First-principles data

We ran GLLB-SC on marcasite-type OsP2 [No. 58] and found that its hole effective mass (harmonic mean over directions) is 0.392 m0.

We ran SCAN on dolomite (CaMgC2O6) (at 9 GPa) (remark: doubtful) and found that its hole effective mass (harmonic mean over directions) is 3.980 m0.

We ran PBEsol with the coupling to phonons on Bi1 Sb1 Sr1 [No. 11] and found that its Sommerfeld coefficient is 3.55 mJ/(mol K²).

When As1 F6 Li1 [No. 148] is calculated with r²SCAN, the τ_4ph⁻¹/τ_tot⁻¹ for heat-carrying modes (r2SCAN-BTE, T = 300 K) is 30 %.

When rhombohedral ZnIn2S4 [No. 160] is calculated with r2SCAN with spin-orbit coupling, the r2SCAN spin splitting at the conduction band minimum is 0.000 meV, the r2SCAN spin splitting at the valence band maximum is 0.000 meV, the r2SCAN Rashba coefficient α_R at the CBM is 0.01 eV Å, the r2SCAN Rashba coefficient α_R at the valence band maximum is 0.00 eV Å and the ΔE_valley (VBM, r2SCAN) is 0.000 meV.

We ran r²SCAN on Co1 Fe1 S2 [No. 160] and found that its computed E_gap is 0.32 eV.

We ran GW (G0W0 from PBE) on alpha-Mg3Sb2 and found that its computed E_gap is 0.54 eV. When it is measured, the band gap is 0.82 eV (hexagonal).

We ran PET-OMat-S (machine-learned potential) on Ni1 Pd1 [No. 141] (remark: without LO-TO splitting) and found that its highest optical phonon frequency at Γ is 238 cm-1.

We ran r²SCAN on Co1 Lu1 Si1 [No. 62] and found that its maximum local magnetic moment is 0.84 Bohr magnetons, its magnetic polarization J is 0.00 T, its magnitude of the spin polarization at the Fermi level is 0.0 % and its lowest energy among non-FM spin configurations, referenced to FM is -19 meV per magnetic atom.

When Cr1 F8 Zn1 [No. 148] is calculated with r2SCAN+rVV10, the magnetic moment is 0.00 μB per atom.

We ran spin-polarised G0W0 from HSE06 on Cu2 Fe1 Na3 O6 [No. 12] and found that its height of the lowest empty d state above the conduction band bottom from one-shot GW on top of HSE06 is 0.00 eV.

We ran r²SCAN on Na1 P1 Sn1 [No. 186] and found that its mass per unit volume is 3.64 g/cm^3, its energy relative to competing phases is 33 meV atom⁻¹ and its cohesive energy is 2.94 eV per atom.

When antifluorite Na2Te is calculated with r2SCANh, the computed E_gap is 3.18 eV.

We ran r²SCAN on Ba1 O3 Th1 [No. 63] and found that its V/N is 18.2 Å^3/atom. In experiments on Ba1 O3 Th1 (Pm-3m), the volume is 17.98 Å³/atom (diffraction).

When C1 Mo1 Nb1 Si1 [No. 187] is calculated with PBEsol, the density of states within about 0.2 eV of the Fermi energy is 0.464 states/eV per atom, the G_H is 110.4 GPa, the modulus of elasticity (Hill average) is 286.0 GPa, the elastic stiffness coefficient c11 is 334.9 GPa, the elastic stiffness coefficient c12 is 158.2 GPa and the elastic stiffness coefficient c13 is 200.6 GPa.

We ran PET-OMAD-S (machine-learned potential) on Se1 Sr2 Te1 [No. 123] and found that its bulk elastic modulus is 36 GPa.